brookite TiO2 in #61, (010) facet, 4.6 Å film | HSE06 | theoretical band gap: 5.01 eV [observed: bulk TiO2 (brookite, Pbca): band gap 3.0 eV]
ScW2Mo3 in P4/mmm | r2SCAN | DOS at E_F with SOC: 0.71 per eV per atom
KNaAmNbO5 in P4/nmm | r2SCAN | E_hull: 0.0 meV/atom | cohesive energy: 5.54 eV per atom | density: 5.92 g/cm^3 | formation energy per atom including spin-orbit coupling: -2.794 eV per atom
C6H4CuNO2 in #43 | r2SCAN+rVV10 | electron effective mass along the b axis: 2.1 m0 | electron effective mass m_e* along the a direction: 3.1 m0 | m_e*[001]: 4.0 m0
P3121 Te(10-10) on R-3m MgAl2Se4(0001) | r2SCAN+rVV10 | work of separation (WoS): 0.19 J/m^2 | shortest interatomic distance across the interface: 3.61 angstrom | interface dipole barrier: 0.10 eV
NaZn2HP2O8 in #2 | r2SCAN shifted to the HSE06 gap | principal refractive index at 589 nm (axis inclined 19° to c): 1.55 | principal refractive index at 589 nm (35° from a): 1.56 | principal refractive index at 589 nm (55° from a): 1.58
Sc6As2P3Se in C2/m | r2SCAN | L* value: 69 | CIELAB a* (+ red, − green): -1 | b*: 1 | chroma in the CIE L*a*b* colour space: 1
ZrSiO4 in I41/amd, +1% biaxial strain in the (110) plane | PBEsol (remark: without LO-TO splitting) | highest-frequency Γ mode without LO–TO splitting: 985 cm-1 [observed: unstrained ZrSiO4 (zircon, tetragonal, I41/amd): highest zone-centre phonon 1008 cm⁻¹ (Raman spectroscopy)]
YCsP2O7 in #14 | r2SCAN | mean atomic volume: 16.9 Å³/atom
P4/nmm LaOBr(001) on Im-3m Ta(110) | r2SCAN+rVV10 (remark: this method missed its lab check) | static ε_zz of the film (z along the normal): 11.1
Cd0.875Zn0.125GeP2 in I-42d, random alloy | r2SCAN | alloy mixing energy E_mix: 4.9 meV/atom | ΔH_mix/[x(1 − x)]: 0.179 eV per shared site | density: 4.52 g/cm^3 | relative excess volume V^E/V_Vegard: 0.0 %
Al4ZnAg3La2 in #115 | r2SCAN | d_NN(Ag–Al): 2.57 angstrom | d_NN(Zn–Al): 2.62 angstrom | d_NN(La–Al): 3.37 angstrom